Compound & Symmetry & System & Method & Remark & Result \\
\hline
PdInGa₅ & P4/mmm & - & DFT (r2SCAN) & - & mean Bader charge (Pd) -0.80 e; mean Bader charge (In) 0.23 e; mean Bader charge (Ga) 0.11 e \\
Nd2CoMnO6 & P21/c & (10-1) surface, ending in O over O, O and Nd2CoMn & r²SCAN+U & - & surface energy 1.6 J/m2 \\
FrAlPo₂ & C2/c & - & DFT (PBEsol) & - & energy of formation -0.6 eV/atom \\
Sc₂NiRh & Fm-3m & - & DFT (r2SCAN) & - & elastic constant (C11) 169 GPa; elastic constant (C12) 114 GPa; elastic constant (C44) 55.0 GPa \\
LaZn3As3 & Pnma & (112) surface & r²SCAN+rVV10 & - & surface energy 0.8 J/m2 \\
Sr3FeMoO7 & I4mm & - & r²SCAN+U & - & gap slope with pressure -17.9 meV/GPa; theoretical gap slope with log volume 2.30 eV; theoretical least direct gap slope with log volume 2.08 eV; log moment slope with log volume 0.17; hydrostatic bulk modulus 128 GPa \\
NbCoSi & Pnma & - & DFT (r2SCAN) & - & resistivity rise at 300 K 0.40 % per K; resistivity at 77 K 4.4 μΩ cm; resistivity of 8nm wire along best of three axes at 300 K 78 μΩ cm; current weighted mean free path at 300 K 11 nm; Drude lifetime at 300 K 39 fs; electronic thermal conductivity by Wiedemann Franz at 300 K 15 W/(m K) \\
NaFeCl₅ & C2/c & - & r²SCAN+U+rVV10 & - & energy above hull 125 meV/atom; density 2.61 g/cm³ \\
D022 TaNi3 & I4/mmm & - & DFT (r2SCAN) & - & interband ε2 (3 eV) 27; interband ε2 (5 eV) 12 \\
scheelite-type sodium pertechnetate & - & - & DFT (r2SCAN) & - & field gradient Vzz (Na) -0.41 ×10²¹ V/m²; field gradient's asymmetry (Na) 0.00; quadrupole coupling size (Na) 1.04 MHz; highest NQR line (Na) 0.520 MHz; field gradient Vzz (Tc) 2.99 ×10²¹ V/m²; field gradient's asymmetry (Tc) 0.00 \\
rutile tin dioxide & P4₂/mnm & Nb–Sb complex (Nb_Sn–Sb_Sn) & hybrid DFT (HSE06) & at or just beyond a band edge in HSE06 & transition level above valence band (+1/0) 3.08 eV; transition level below conduction band (+1/0) -0.24 eV \\
TaO₂(110) (P4₂/mnm) grown on CdS(11-20) (P6₃mc), coincidence cell 2 & - & - & r²SCAN+rVV10 & - & shortest distance across 2.27 Å; interface dipole -0.573 eV \\
Hf₂Pt₂Au & P4/mbm & - & DFT (r2SCAN) & - & resistivity times mean free path along worst axis 17.5 ×10⁻¹⁶ Ω m² \\
NaPdPaTe₃ & Cmcm & - & r²SCAN+rVV10 & - & hole mass (along a) 0.48 m_e; hole mass (along c) 2.5 m_e \\
potassium tetracyanoplatinate & Pccn & - & DFT (r2SCAN) & - & field gradient Vzz (K) 0.78 ×10²¹ V/m²; field gradient's asymmetry (K) 0.82; quadrupole coupling size (K) 1.13 MHz; highest NQR line (K) 0.626 MHz \\
OsOF5 & Pnma & - & r²SCAN+rVV10 & - & mean Bader basin volume (Os) 9.0 Å³; mean Bader basin volume (O) 14.0 Å³; mean Bader basin volume (F) 13.7 Å³ \\
Na₃AlSe₃ & P2₁/c & - & hybrid DFT (HSE06) & - & theoretical least direct gap 3.65 eV; theoretical band gap with spin-orbit coupling 3.47 eV \\
CaYPt & P-62m & - & DFT (r2SCAN) & - & magnetisation 0.031 T; spin polarisation at Fermi level 7 % \\
MgInTe₂ & R-3m & - & r²SCAN+rVV10 & - & permittivity at 633 nm (ε1) 13; permittivity at 633 nm (ε2) 16 \\
Mg₄TaNbN₆ & Cm & under biaxial strain of +1.6% in the (100) plane & DFT (r2SCAN) & - & lowest optical phonon at the zone centre (negative if imaginary) 153.0 cm⁻¹; mean electronic relative permittivity 5.060; long-wavelength refractive index (mean over directions) 2.249 \\
SrCaSc₄O₈ & Amm2 & - & SevenNet-l3i5 (machine-learned potential) & - & energy of formation -3.3 eV/atom \\
AuSn & Pnma & (100) surface, 17.3 Å film & TM & - & density of states within about 0.2 eV of the Fermi level 0.465 states/eV per atom \\
Bi₂NiO₄ & P4/ncc & - & r²SCAN+U & - & theoretical band gap 1.1 eV \\
Ag₄CdSi₂S₇ & Cc & Co at the Cd position, at the allowed chemical potentials that minimize its formation energy & r²SCAN with HSE06 band edges & further charges may be stable & formation energy with Fermi level in mid gap 0.13 eV \\
ScZr₁₄Ti & Amm2 & - & DFT (r2SCAN) & - & volume 23 Å³/atom \\
AgAlSe2 & P42/m & - & DFT (r2SCAN) & - & lowest optical phonon at the zone centre (negative if imaginary) 32.82 cm⁻¹ \\
Rb₃AgNi₂Cl₉ & P-3m1 & - & hybrid DFT (HSE06) & - & theoretical band gap 0.0 eV \\
Li₄Sr₃Si₂N₆ & C2/m & - & PBEsol ΔSCF, scaled to measurement & - & estimated energy of Ce³⁺'s lowest 4f-5d absorption 2.35 eV \\
interface of In₀.₅Al₀.₅As with GaAs₀.₄₃₇₅Sb₀.₅₆₂₅, pseudomorphic on InP(001) & - & - & HSE06 with spin–orbit coupling & - & electron barrier from the first layer into the second 0.008 eV; hole barrier from the first layer into the second -0.744 eV; theoretical first layer's gap 1.429 eV; theoretical second layer's gap 0.693 eV \\
MgCdHg₂Se₄ & I-42m & - & DFT (r2SCAN) & - & mean electron mass 0.07 m_e \\
Sr₃Rh₄Zn₂ & C2/m & - & DFT (r2SCAN) & - & shear modulus 28.8 GPa; Young's modulus 76.5 GPa; Poisson ratio 0.33; density 6.71 g/cm³; hydrostatic bulk modulus 72.6 GPa; universal anisotropy index 1.1 \\
NiS₆F₂ & C2/m & - & hybrid DFT (HSE06) & - & theoretical least direct gap 2.51 eV \\